DFT results

Y2ZnAl [#123] / WC / DOS within ~0.4 eV of E_F: 0.649 states/eV per atom
YAg2Ga2 [#69] / BEEF-vdW / DOS within ~0.4 eV of E_F: 0.561 states/eV per atom
Cs2MnFeC6N6 [#139] / r2SCAN (remark: doubtful: the run may have ended in a false, metastable or unconverged electronic or spin state) / DOS within ~0.4 eV of E_F: 0.256 states/eV per atom / electron spin polarization in an energy window around E_F: -99.96 %
Ti2As [Pnma], Ga substituting for As, 1 in 8 / r2SCAN+SOC / DOS within ~0.4 eV of E_F: 0.852 states/eV per atom
9R-BaRuO3 [R-3m], -2.4% uniaxial strain along [11-20] / r2SCAN+SOC (remark: doubtful: the average over energy may be far from the value at the Fermi level itself, and can even change the other way) / DOS within ~0.4 eV of E_F: 0.573 states/eV per atom
Ca2Pt7GaP3 [I-4m2], neutral Pt vacancy (site 1 of 4), 26-atom cell / HSE06 / DOS within ~0.4 eV of E_F: 0.264 states/eV per atom
NbWS4 [#1], neutral Nb vacancy, 36-site supercell / HSE06+D3(BJ) / DOS within ~0.4 eV of E_F: 0.380 states/eV per atom
V11Cu [#71] / r2SCAN+rVV10 (remark: doubtful: the average over energy may be far from the value at the Fermi level itself, and can even change the other way) / DOS within ~0.4 eV of E_F: 1.187 states/eV per atom
Hf2S [P63/mmc] / optB88-vdW / DOS within ~0.4 eV of E_F: 0.476 states/eV per atom
Sn5GeSi2C2 [#8] / r2SCAN / DOS within ~0.4 eV of E_F: 0.073 states/eV per atom / Γ-point frequency of the computational cell's topmost phonon branch: 604.4 cm⁻¹ / ΔE_mix vs. Imm2 Sn5GeSi4 and Imm2 Sn5GeC4: 69.41 meV per atom
Ta3S4 [#176], Se incorporated on the S sublattice (6-fold site), 1 of 16 replaced / LAK / DOS within ~0.4 eV of E_F: 0.370 states/eV per atom
FeB [Cmcm] / PBEsol / DOS within ~0.4 eV of E_F: 0.784 states/eV per atom / electron spin polarization in an energy window around E_F: -51.45 % / highest spin moment of any atom: 1.175 μB; vs lab value: FeB (Pnma): ordered moment 1.1 μB (for Fe, 4 K, magnetisation)
SrCa6Mg2 [#123], neutral Sr vacancy, 36-site supercell / BEEF-vdW / DOS within ~0.4 eV of E_F: 1.150 states/eV per atom
YMo4Cu3O12 [#204] / PBEsol / DOS within ~0.4 eV of E_F: 0.528 states/eV per atom
Sc2Ni2GaSi [#12] / AM05 / DOS within ~0.4 eV of E_F: 0.752 states/eV per atom
Sc2AsN [P4/mmm] / PBEsol / DOS within ~0.4 eV of E_F: 0.100 states/eV per atom / G_VRH: 86.35 GPa / VRH-averaged elastic modulus E: 209.7 GPa / Γ-point frequency of the computational cell's topmost phonon branch: 399.0 cm⁻¹ / Poisson's ratio from the Hill-averaged bulk and shear moduli: 0.214 / longitudinal wave velocity of the polycrystalline aggregate: 7.106 km s⁻¹
post-perovskite calcium iridate, In incorporated on the Ir sublattice, 1 of 6 replaced / r2SCAN+rVV10 / DOS within ~0.4 eV of E_F: 0.498 states/eV per atom
HfSb2 [P4/nmm], Zr substituting for Hf, 1 in 8 / MS-B86bl / DOS within ~0.4 eV of E_F: 0.343 states/eV per atom
Sr3Ga2Se6 [#139] / PBEsol / DOS within ~0.4 eV of E_F: 0.223 states/eV per atom / G_VRH: 8.65 GPa / VRH-averaged elastic modulus E: 24.45 GPa / elastic tensor component C11: 64.59 GPa / elastic tensor component C12: 57.31 GPa / elastic tensor component C13: 24.48 GPa
MoNbAs3 [C2/m] / BEEF-vdW / DOS within ~0.4 eV of E_F: 0.481 states/eV per atom
ScTi2Ir9 [P4/mmm] / HSE06 / DOS within ~0.4 eV of E_F: 0.657 states/eV per atom / G_VRH: 185.5 GPa / VRH-averaged elastic modulus E: 464.0 GPa / elastic tensor component C11: 481.3 GPa / elastic tensor component C12: 228.5 GPa / elastic tensor component C13: 222.6 GPa
ordered RuSi0.5Ge0.5 [#164], superlattice period 3 + 3 / EV93 / DOS within ~0.4 eV of E_F: 0.231 states/eV per atom
SrNi10Au2B6 [#1], short dopant–dopant distance / PBEsol / DOS within ~0.4 eV of E_F: 0.457 states/eV per atom / defect–defect interaction energy (negative if attractive): -0.030 eV
TaPt2SeS4Te [#8] / rVV10 / DOS within ~0.4 eV of E_F: 0.305 states/eV per atom / G_VRH: 25.30 GPa / VRH-averaged elastic modulus E: 63.84 GPa / Γ-point frequency of the computational cell's topmost phonon branch: 364.2 cm⁻¹ / ΔE_mix vs. Cm TaPt2Se5Te and Cm TaPt2S5Te: -17.27 meV per atom / Poisson's ratio from the Hill-averaged bulk and shear moduli: 0.262